First-principles data

As measured, unstrained LiO (P63/mmc) has a volume of 8.37 Å³/atom (diffraction). MACE-MPA-0 (machine-learned potential) predicts that hexagonal LiO (-1.5% uniaxial strain along [1-100]) has an average volume per atom of 8.6 Å³/atom. LDA gives NiSi2P3 (Imm2) an average volume per atom of 16.6 Å³/atom. r²SCAN predicts that FeNiPt2 (Cmmm) has an average volume per atom of 13.5 Å³/atom. Experimentally, ZnTe (F-43m) has a volume of 28.22 Å³/atom (diffraction). PBEsol+D3(BJ) predicts that ZnTe (R-3m) has an average volume per atom of 25.0 Å³/atom. HSE06 gives CoZnCsH6 (P312) (at 3 GPa) an average volume per atom of 11.5 Å³/atom. rVV10 predicts that Sn3ZrTe8 (R-3m) has an average volume per atom of 33.4 Å³/atom. r²SCAN+U predicts that VTiMnO4 (Imma) has an average volume per atom of 11.3 Å³/atom. PBEsol gives CdAg4Ba (Cmmm) an average volume per atom of 22.4 Å³/atom. r²SCAN predicts that Bi2MgO6 (P-31m) has an average volume per atom of 12.9 Å³/atom. r²SCAN predicts that Mn6CO2 (P-31m) (at 10 GPa) (remark: doubtful) has an average volume per atom of 10.7 Å³/atom. r²SCAN predicts that GaZn11Ca (C2/m) has an average volume per atom of 15.5 Å³/atom. BEEF-vdW gives CdPbTe2 (P4/mmm) an average volume per atom of 30.9 Å³/atom.